When cubic LiMnNiGe (F-43m, No. 216) is calculated with r²SCAN, the largest atomic magnetic moment is 3.80 μB, the μ<sub>0M</sub> is 0.97 T, the absolute value of the spin polarization at E<sub>F</sub> is 37 % and the energetic preference for ferromagnetism over the lowest-lying alternative ordering is 60.6 meV per magnetic atom.
When rhombohedral Ca<sub>2</sub>P<sub>2</sub>Se<sub>6</sub> (R-3, No. 148) is calculated with PBEsol ΔSCF, scaled to measurement, the estimated E<sub>abs</sub> (Ce³⁺, lowest 4f→5d) is 2.99 eV.
We ran r²SCAN on cubic Li<sub>8</sub>SeS<sub>3</sub> (Pm-3m, No. 221) and found that its average volume per atom is 16.2 A^3/atom.
We ran LDA on SiC (P-6m2) (-0.5% biaxial strain in the (0001) plane) and found that its lowest zone-centre optic mode frequency (negative when imaginary) is 70.71 cm-1.
We ran r2SCAN, of the electrons alone, at long wavelengths on tetragonal Sr<sub>2</sub>ScAsS<sub>2</sub> (I4/mmm, No. 139) and found that its refractive index is 3.094 and its double refraction is 0.840.
We ran r²SCAN on monoclinic SrP<sub>2</sub> (P2<sub>1</sub>/c, No. 14) and found that its ΔE<sub>f</sub> is -0.95 eV/atom.
When alpha-cobalt metal (P6<sub>3</sub>/mmc, No. 194) is calculated with optB88-vdW, the DOS within ~0.4 eV of E<sub>F</sub> is 1.025 states/eV per atom, the degree of spin polarisation around E<sub>F</sub> is -38.31 % and the highest spin moment of any atom is 1.545 μB. Experimentally, it has an ordered moment of 1.71 μB (powder, for Co).
We ran GGA-PBE on orthorhombic CaIrAl (Pnma, No. 62) and found that its ΔE<sub>f</sub> is -0.67 eV/atom.
We ran r2SCAN+rVV10 on tetragonal KBa<sub>4</sub>As<sub>3</sub>O (I4/mcm, No. 140) and found that its average volume per atom is 30.9 A^3/atom.
We ran r²SCAN on double perovskite La<sub>2</sub>CoFeO<sub>6</sub> (P2<sub>1</sub>/c, No. 14) and found that its density ρ is 7.00 g/cc, its energy relative to competing phases is 33 meV/atom, its E<sub>coh</sub> is 6.09 eV/atom and its density of states at the Fermi level is 0.08 per eV per atom.
We ran r²SCAN on Sr2ErRuO6 (P21/c) (remark: 4f moments left out) and found that its largest atomic magnetic moment is 1.60 μB, its μ<sub>0M</sub> is 0.00 T and its energetic preference for ferromagnetism over the lowest-lying alternative ordering is -39 meV per magnetic atom. When it is measured, the ordered moment is 4.59 μB (powder, for Er, 4.2 K, neutron diffraction).
We ran r²SCAN on cubic ScFeRhGe (F-43m, No. 216) and found that its largest atomic magnetic moment is 2.39 μB, its μ<sub>0M</sub> is 0.00 T, its absolute value of the spin polarization at E<sub>F</sub> is 0.0 % and its energetic preference for ferromagnetism over the lowest-lying alternative ordering is -57 meV per magnetic atom.
When hexagonal Sc<sub>6</sub>FeSb<sub>2</sub> (P-62m, No. 189) is calculated with r²SCAN, the density ρ is 4.73 g/cc, the energy relative to competing phases is 19 meV/atom, the E<sub>coh</sub> is 4.38 eV/atom and the density of states at the Fermi level is 0.65 per eV per atom.
When trigonal TaWS<sub>3</sub>Se (P3m1, No. 156) (-2% equibiaxial strain in (0001)) is calculated with PBE+D3(BJ), the lattice strain Δd/d<sub>0</sub> of the (0001) planes is 0.598 %.
When the (11-20) surface of In3TeSeS (P3m1) (6.2 Å film) is calculated with GGA-PBE, the work function is 4.26 eV.
We ran PBE+D3(BJ) on an atomically thin sheet of Al<sub>2</sub>SeS (bilayer, parallel stacking, Se above a hollow site) and found that its interlayer binding energy E<sub>b</sub> of the two sheets is 0.273 J/m².
We ran PBEsol, harmonic on trigonal YAuSiH (P-3m1, No. 164) and found that its lowest zone-centre optic phonon wavenumber calculated with PBEsol (negative when imaginary) is 77 cm-1, its highest Γ-point phonon frequency without LO-TO splitting (PBEsol) is 1064 cm-1, its PBEsol frequency of the softest cell-doubling mode (negative values denote imaginary modes) is 36 cm-1, its most negative phonon frequency (PBEsol, 0 if no imaginary modes) is 0 cm-1, its highest phonon frequency calculated with PBEsol is 1064 cm-1 and its ⟨ω<sub>ph</sub>⟩ from PBEsol is 346 cm-1.
When hexagonal NdPtSb (P6<sub>3</sub>mc, No. 186) is calculated with GGA-PBE, the density ρ is 10.39 g/cc and the density of states at the Fermi level is 0.28 per eV per atom.
We ran r²SCAN on orthorhombic Y<sub>2</sub>Ni<sub>2</sub>Ge (Immm, No. 71) and found that its bulk elastic modulus is 105 GPa.
When monoclinic As<sub>2</sub>SeS<sub>2</sub> (C2/c, No. 15) is calculated with rev-vdW-DF2, the net magnetic moment μ is 0.00 Bohr magnetons per atom.
When alpha-magnesium metal (+3% equibiaxial strain in (10-10)) is calculated with EAM (force field), the lowest zone-centre optic mode frequency (negative when imaginary) is 101.2 cm-1.
When SrIn3 (Pm-3m) (wavelength: 532, thickness: 10) is calculated with PBEsol, for the best-conducting or the mean polarisation, the lowest plasmon energy for the most conductive or the average polarisation is 11.12 eV.
We ran GGA-PBE on Pb2ZrTiO6 (I4mm) and found that its hole effective mass m<sub>h</sub>* harmonically averaged over directions is 0.554 m_0.
When monoclinic Na<sub>2</sub>Rh<sub>3</sub>Se<sub>6</sub> (C2/m, No. 12) is calculated with r²SCAN, the Se p contribution to the DOS at the Fermi level is 68 %.